Task: estimate the r2SCAN shifted to the HSE06 gap result for NaTl3Nb4O17P2 (Ama2, no. 40).
Answer: onset of direct absorption at 1 per μm 3.98 eV, theoretical onset above band gap 0.25 eV, onset of direct absorption at 10 per μm 4.26 eV, direct absorption at 589 nm 0.00 per μm and efficiency of an ideal solar cell 0.5 μm thick by direct absorption 0.1 %

Q: What does r2SCAN give for Co8Ge (I4/mmm, no. 139)?
A: The mean Bader charge (Co) is 0.02 e and the mean Bader charge (Ge) is -0.15 e.

Task: estimate the r2SCAN result for InCd3Rh2 (Fmmm, no. 69).
Answer: density of states within about 0.4 eV of the Fermi level 0.345 states/eV per atom and highest zone-centre vibration of the computed cell 233.7 cm⁻¹

Task: estimate the r2SCAN result for Al4AuFe3 (P4/mmm, no. 123).
Answer: resistivity times mean free path along worst axis 23.5 ×10⁻¹⁶ Ω m² and spin polarisation of current 38 %

Task: estimate the r2SCAN result for SnAg2Ba8 (P1, no. 1).
Answer: electrons per atom (filled shells, Sn 5p) 4.3 and band centre from the Fermi level (filled shells, Sn 5p) -1.16 eV

Task: estimate the r2SCAN result for B11 ZrAg (P4/nmm) (remark: metallic, and in good metals electrons carry most of the heat).
Answer: electronic thermal conductivity by Wiedemann Franz at 300 K 46 W/(m K), bulk over shear modulus 2.28, longitudinal sound speed 4.71 km/s, transverse sound speed 2.47 km/s, mean sound speed 2.77 km/s, Debye temperature 304 K and minimum lattice thermal conductivity 0.73 W/(m K)

Q: What does r2SCAN+rVV10 give for amorphous gallium-arsenic-sulfur (23 at.% Ga, 37 at.% As and 40 at.% S) (remark: a learned potential made the glass)?
A: The density is 3.854 g/cm³, the Young's modulus is 34.021 GPa, the mean coordination is 3.043, the mean bond length is 2.366 Å and the formation energy is -0.322 eV/atom.

Q: What does r2SCAN+rVV10 give for SnCdRbCsTe4 (P-42c, no. 112)?
A: The energy of formation is -0.81 eV/atom.

Task: estimate the HSE06 result for cubic barium fluoride.
Answer: theoretical least direct gap 8.95 eV and theoretical band gap with spin-orbit coupling 8.81 eV
In the lab, BaF2 (Fm-3m) shows a smallest direct gap of 11.0 eV (fluorite, single crystal, Γ15-Γ1 interband transition, above exciton peak, reflection spectra) and a band gap of 11.0 eV (cubic fluorite).

Q: What does PBEsol+DMFT at 600 K with a fixed double counting, paramagnetic give for quadruple perovskite Fe4Cu3NdO12 (double counting: fixed, kelvin: 600) (remark: 4f levels left out; 4f moments left out)?
A: The paramagnet's gap by DMFT is 0.0 eV, the paramagnet's largest lasting local moment along one axis by DMFT is 3.30 μB and the largest instantaneous local moment along one axis by DMFT is 3.51 μB.

Task: estimate the r2SCAN result for pyrochlore lutetium titanate (Fd-3m, no. 227).
Answer: density 7.41 g/cm³ and cohesive energy 7.04 eV/atom
Experiment gives Lu2Ti2O7 (Fd-3m) a density of 7290 kg/m³, or 7.29 g/cm³.

Q: What does PET-MAD-S 1.6+D3(BJ) (machine-learned potential) give for Cd2Mg2CsAs3 (P4mm, no. 99)?
A: The bulk modulus is 31 GPa.

Task: estimate the r2SCAN with HSE06 band edges result for O vacancy in Ruddlesden-Popper Sr2SnO4 (I4/mmm) (site 4e at 0 0 0.16) (remark: further charges may be stable).
Answer: zero phonon line (hole capture at charge 0) 2.77 eV, relaxation energy (hole capture at charge 0) 2.02 eV, mean phonon energy (hole capture at charge 0) 28 meV, lower bound on the Huang Rhys factor (hole capture at charge 0) 71.6 and classical barrier to nonradiative capture (hole capture at charge 0) 0.07 eV

Task: estimate the r2SCAN+D3(BJ)-ATM result for B5As2P3 (R3m, no. 160).
Answer: mean electronic relative permittivity 8.970, long-wavelength refractive index (mean over directions) 2.995 and birefringence (extraordinary less ordinary index) 0.011

Task: estimate the r2SCAN + spin-orbit coupling result for Ca4AsNSe (I4mm).
Answer: undoped Seebeck coefficient with scattering by density of states (600 K) -700 μV/K and undoped Seebeck coefficient with scattering by density of states (900 K) -541 μV/K

Task: estimate the r2SCAN+rVV10 result for Ag2SiTe3 (Cmc21, no. 36).
Answer: non-polar reference's energy above the crystal 162 meV/atom

Q: What does HSE06 give for a Sc-on-Mg substitution neighboring a B-on-Mg substitution in magnesium oxide (remark: B_Mg–Sc_Mg(-2) has rearranged away from the named sites; some electrons of B_Mg(-2) may be the host's own)?
A: The binding energy (positive if they attract) (Fermi level at the conduction band's bottom) is 1.52 eV.

Q: What does MN12-L give for barium aluminum niobate (Fm-3m, no. 225) (at 6 GPa)?
A: The theoretical band gap is 3.79 eV.

Task: estimate the r2SCAN result for InZnCu6 (Pmm2, no. 25).
Answer: elastic constant (C11) 236 GPa, elastic constant (C12) 97.3 GPa, elastic constant (C13) 85.3 GPa, elastic constant (C22) 170 GPa, elastic constant (C23) 135 GPa and elastic constant (C33) 195 GPa

Q: What does HLE17 give for ZrSeTe (P21/m) (at 4 GPa)?
A: The density of states within about 0.2 eV of the Fermi level is 0.171 states/eV per atom.

Q: What does r2SCAN give for Na2MnSn2S6 (C2/m)?
A: The Curie Weiss temperature is -22 K.

Task: estimate the r2SCAN result for MgNaCs13Ge16 (P21/c, no. 14).
Answer: net moment 0.00 μB/atom

Task: estimate the r2SCAN shifted to the HSE06 gap result for hexagonal rubidium zinc fluoride (P63/mmc, no. 194).
Answer: refractive index at long wavelengths 1.49, electronic permittivity 2.23, refractive index at 589 nm 1.50, birefringence at long wavelengths 0.002, birefringence at 589 nm 0.002 and Abbe number 96
When RbZnF3 (Pm-3m) is measured, the refractive index is 1.508 (powder, at 589 nm, grain immersion).

Task: estimate the r2SCAN+rVV10 result for magnesium dodecahydro-closo-dodecaborate (Cc, no. 9).
Answer: energy above hull 0.0 meV/atom, cohesive energy 4.47 eV/atom and density 1.32 g/cm³